formula & space group & case & functional & remark & result & measured \\
\hline
Mo6PtGe & Pm-3 & - & r2SCAN & - & electrons per atom (filled shells, Ge 4p) 2.9; band centre from the Fermi level (filled shells, Ge 4p) -4.32 eV & - \\
RbSb(CO3)2 & C2/c & - & r2SCAN & - & energy of formation -1.53 eV/atom & - \\
cubic PbTiO3 & Pm-3m & - & r2SCAN & - & bulk over shear modulus 1.87; longitudinal sound speed 6.33 km/s; transverse sound speed 3.54 km/s; mean sound speed 3.94 km/s; Debye temperature 509 K; minimum lattice thermal conductivity 1.4 W/(m K) & PbTiO3 (P4mm): Debye temperature = 337 K (polycrystal, calorimetric, specific heat) \\
Cs2RbScCl6 & Fm-3m & - & r2SCAN+rVV10 & - & energy above hull 24 meV/atom; cohesive energy 3.91 eV/atom; density 3.02 g/cm³ & - \\
Ge(TeO3)2 & P21/c & point defect Ge_Te & r2SCAN with HSE06 band edges & further charges may be stable & zero phonon line (hole capture at charge -1) 3.02 eV; relaxation energy (hole capture at charge -1) 1.30 eV; mean phonon energy (hole capture at charge -1) 49 meV; lower bound on the Huang Rhys factor (hole capture at charge -1) 26.4; classical barrier to nonradiative capture (hole capture at charge -1) 0.56 eV; emission peak if radiative (hole capture at charge -1) 1.72 eV & - \\
HgZn2Te3 & Cc & point defect Li_Zn, 4a site (0.0, 0.25, 0.5), most favorable growth conditions for the defect & r2SCAN+rVV10 with HSE06 band edges & - & formation energy with Fermi level at valence band top (charge 0) 0.72 eV; formation energy with Fermi level at valence band top (charge -1) 0.75 eV & - \\
AuAlSSe & I212121 & on the lattice of AgAlSSe & r2SCAN+D3(BJ)-ATM+SOC & - & calculated smallest direct gap 1.275 eV & - \\
CuZnO(AsO4) & Pnnm & - & r2SCAN & - & bulk modulus 74 GPa & - \\
GaAlSb2 & I-42d & - & r2SCAN & - & Frohlich mass (hole) 0.34 m_e; Frohlich mass (electron) 0.19 m_e & - \\
Tl2PaU2Se6 & C2/m & - & r2SCAN+rVV10 & - & energy above hull 45 meV/atom; cohesive energy 4.91 eV/atom; density 7.47 g/cm³; formation energy with spin-orbit coupling -1.249 eV/atom & - \\
Sc6CoTe2 & P-62m & - & r2SCAN & - & states at the Fermi level 0.68 per eV per atom & - \\
CoSi2/AlSb(110) & - & - & r2SCAN & - & interface energy 1.33 J/m² & - \\